DFT results

Pd3AgB (palladium silver boride) in Amm2
functional: DFT-r2SCAN
elastic stiffness C44: 16.8 GPa
elastic stiffness C55: 24.9 GPa
elastic stiffness C66: 40.2 GPa

Rh3Si (rhodium silicide) in I4/mcm
functional: r2SCAN+SOC
D(E) averaged from about 0.2 eV below to about 0.2 eV above EF: 0.813 states/eV per atom

pyrochlore Hf2Nd2O7
functional: DFT-r2SCAN
ρ_calc: 8.30 g cm⁻³
energy relative to the most stable decomposition products: -67 meV/atom
experiment: density 8.38 g/cm³

PdAu8Al6 intermetallic in R-3
functional: DFT-r2SCAN
closest Au–Al contact distance: 2.57 Å
closest Pd–Al contact distance: 2.66 Å

HfV2H4 (hafnium vanadium hydride) in I41/a
functional: DFT-r2SCAN
elastic stiffness C11: 271 GPa
elastic stiffness C12: 135 GPa
elastic stiffness C13: 140 GPa
elastic stiffness C33: 258 GPa
elastic stiffness C44: 81.8 GPa
elastic stiffness C66: 87.8 GPa

Hf3MnIr2 in Cmmm
functional: DFT-r2SCAN
worst-axis resistivity scaling figure of merit ρ0 × λ: 31.4 ×10⁻¹⁶ Ω m²

Sr2InSbO6 in Fm-3m
functional: DFT-HSE06
calculated Eg^dir: 3.20 eV
calculated electronic band gap Eg with SOC included: 3.20 eV
calculated lowest direct bandgap including spin-orbit interaction: 3.20 eV
experiment: Sr2InSbO6 (P21/c): optical gap 4.0 eV (roughly, leaving aside a weak absorption at lower energies, at room temperature, by diffuse reflectance, on a powder)

BePbSb2 (beryllium lead antimonide) in I-42d
functional: PET-OMAD-S (machine-learned potential)
volume: 28.6 Å3/atom

EuAu2Si2 in I4/mmm
functional: DFT-r2SCAN
interband imaginary permittivity ε″ at 3 eV: 14
interband imaginary permittivity ε″ at 5 eV: 5.9

C24H20BrNO3 in P1
functional: r2SCAN+rVV10
closest C–H contact distance: 1.08 Å
closest C–O contact distance: 1.21 Å
closest C–N contact distance: 1.36 Å
closest C–C contact distance: 1.39 Å
closest C–Br contact distance: 1.90 Å

Pt7Cu intermetallic in Fm-3m, uniaxially strained by -2% along [111]
functional: GFN1-xTB (tight binding)
strain energy: 0.505 meV/atom
uniaxial stress σ (positive in tension): -0.922 GPa

TiNbGaN (titanium niobium gallium nitride) in P-6m2
functional: DFT-r2SCAN
mean interband ε″ (800–2500 nm): 33

I4/mcm Co2B(101) on F-43m CdS(110)
functional: r2SCAN+rVV10
minimum atom–atom distance between film and substrate: 2.02 Å
interface dipole potential step ΔV: -0.220 eV

Sc3HfN4 (scandium hafnium nitride) in Cmmm, uniaxially strained by -1% along [001]
functional: DFT-r2SCAN
volume: 11.4 Å3/atom

Pt4Ni5 intermetallic in I4/mmm
functional: DFT-r2SCAN
net spin moment: 0.63 μB/atom

CuHf2F11 in C2/c
functional: DFT-r2SCAN
effective mass of electrons: 5.10 m₀